C12H12ClN3O5 (P-1) / r²SCAN+rVV10 / closest C–Cl contact distance 1.78 Å
orthorhombic KVO<sub>3</sub> (potassium metavanadate) (#57) / DFT (r2SCAN) / electronic part of the relative permittivity (ε<sub>el</sub>) 3.15
Li6AsS5I (Cc) / r²SCAN + SOC / thermoelectric power of the undoped crystal at 900 K with density-of-states scattering -928 μV K⁻¹
Rh2ZnGa2 (P4/mbm) / DFT (r2SCAN) / reflectivity for light of wavelength 450 nm 43 % / reflectivity for light of wavelength 550 nm 48 % / reflectivity for light of wavelength 633 nm 45 % / reflectivity for light of wavelength 650 nm 45 %
trigonal WRb<sub>2</sub>F<sub>6</sub> (#164) / r²SCAN+U / mean Bader basin volume V<sub>Bader</sub> of Rb 24.3 Å3 / mean Bader basin volume V<sub>Bader</sub> of W 10.9 Å3 / mean Bader basin volume V<sub>Bader</sub> of F 15.2 Å3
monoclinic Ba<sub>2</sub>AgB<sub>2</sub>O<sub>6</sub> (#12) / DFT (r2SCAN) / phonon contribution to the Helmholtz free energy (T = 50 K) 79 meV per atom / phonon contribution to the Helmholtz free energy (T = 100 K) 77 meV per atom / phonon contribution to the Helmholtz free energy (T = 200 K) 65 meV per atom / phonon contribution to the Helmholtz free energy (T = 298 K) 45 meV per atom / phonon contribution to the Helmholtz free energy (T = 600 K) -49 meV per atom / phonon contribution to the Helmholtz free energy (T = 1000 K) -226 meV per atom
monoclinic CoCaF<sub>5</sub> (#12) / r²SCAN+U / average volume per atom 14.5 Å^3/atom
monoclinic tantalum trisulfide (#11), neutral tantalum vacancy defect, site 2e at 0.34 0.25 0.04, Ta-rich / r²SCAN+rVV10 / unrelaxed E<sub>form</sub> 5.54 eV
tetragonal MnInP (#129), on the lattice of MgMnP / DFT (r2SCAN) (remark: without LO-TO splitting) / highest Γ-point phonon frequency 430 cm^-1
zinc-blende InP (F-43m), C on P's site next to Sn on In's site / hybrid DFT (HSE06) / E<sub>b</sub> (positive = bound) for E<sub>F</sub> at the VBM 0.47 eV / E<sub>b</sub> (positive = bound) for E<sub>F</sub> at midgap 0.47 eV / E<sub>b</sub> (positive = bound) for E<sub>F</sub> at the CBM 0.47 eV / E<sub>b</sub> (positive = bound) for neutral pair from neutral constituents 1.83 eV
monoclinic In<sub>2</sub>Ag<sub>4</sub>Sr<sub>3</sub> (#12) / DFT (r2SCAN) / C46 -3.6 GPa
rhombohedral WMg<sub>2</sub>CaO<sub>6</sub> (#146) / DFT (r2SCAN) / shear elastic modulus 68.0 GPa / E 175 GPa / negative ratio of transverse to axial strain 0.28 / volumetric mass density 5.33 g cm⁻³ / inverse volume compressibility 134 GPa / universal anisotropy index (5G_V/G<sub>R</sub> + K<sub>V</sub>/K<sub>R</sub> − 6) 0.39
zirconium monosilicide contact on cadmium selenide (000-1) / r²SCAN with HSE06 band edges (remark: this method failed a lab check: a barrier's change between two contacts on one III–V crystal; this method failed a lab check: a barrier's change between two nitrides or other such compounds on Si or Ge) / φ<sub>Bn</sub> 0.104 eV / φ<sub>Bp</sub> 1.31 eV
Rb3Y2PuO6 (C2/m) / r²SCAN shifted to the HSE06 gap / calculated absorption edge offset above E<sub>g</sub> 0.12 eV / direct absorption edge (α = 10 μm⁻¹) 5.97 eV / direct absorption coefficient at 589 nm 0.00 per μm / theoretical maximum power conversion efficiency of a 0.5 μm thick solar cell from direct absorption 10.5 %
tetragonal TiAg<sub>2</sub>K<sub>2</sub>S<sub>4</sub> (#132) / r²SCAN+rVV10 / closest Ti–S contact distance 2.30 Å / closest Ag–S contact distance 2.52 Å / closest K–S contact distance 3.35 Å
P63/mmc La(0001) on P41212 SiO2(001), fit 3 / r²SCAN+rVV10 / shortest nearest-neighbour distance across the interface 2.30 Å
ScPt contact on gallium nitride (10-10) / r²SCAN with HSE06 band edges (remark: this method failed its lab check) / φ<sub>Bn</sub> 1.08 eV / φ<sub>Bp</sub> 2.07 eV
MgSnO3 (P21/c) / DFT (r2SCAN) / average volume per atom 10.9 Å^3/atom
orthorhombic CdZnSrBa<sub>3</sub> (#38) / r²SCAN+SOC / average DOS within approximately ±0.4 eV of the Fermi level 0.925 states/eV per atom / energy of mixing ΔE<sub>mix</sub> (reference states: Ba<sub>4</sub>ZnCd and Sr<sub>4</sub>ZnCd, both in space group Cmmm) 2.042 meV per atom
alpha-germanium selenide / hybrid DFT (HSE06) / calculated electronic band gap 1.36 eV; vs expt.: band gap = 1.0 eV (single crystal, optical absorption)
LuPd(100) deposited on RuIn<sub>3</sub>(001) / r²SCAN+rVV10 (remark: this method failed a lab check: work of separation) / work per unit area to separate the interface into two free surfaces 2.72 J/m²
tetragonal Sr<sub>4</sub>Sb<sub>2</sub>N (#139) / r²SCAN+rVV10 / N quadrupolar coupling magnitude 0.162 MHz / N NQR frequency ν<sub>NQR</sub> (highest line) 0.121 MHz
monoclinic AgLa<sub>2</sub>F<sub>8</sub> (#12) / r²SCAN shifted to the HSE06 gap / long-wavelength limit of the optical refractive index n<sub>∞</sub> 1.58 / electronic part of the relative permittivity (ε<sub>el</sub>) 2.48 / optical constant n at 589 nm 1.60 / optical anisotropy Δn in the long-wavelength limit 0.113 / refractive-index anisotropy at 589 nm 0.132 / reciprocal dispersive power 27
trigonal Nb<sub>6</sub>Mg<sub>3</sub>O<sub>11</sub> (01-11) surface (#164), outermost layer a half-occupied layer of Mg, subsurface Nb and, on the other side, outermost layer a half-occupied layer of Mg, subsurface Nb<sub>4</sub>O<sub>5</sub> / DFT (r2SCAN) / mean surface energy γ 1.74 J/m² / half the trace of the mean surface stress tensor (tensile positive) 1.2 N/m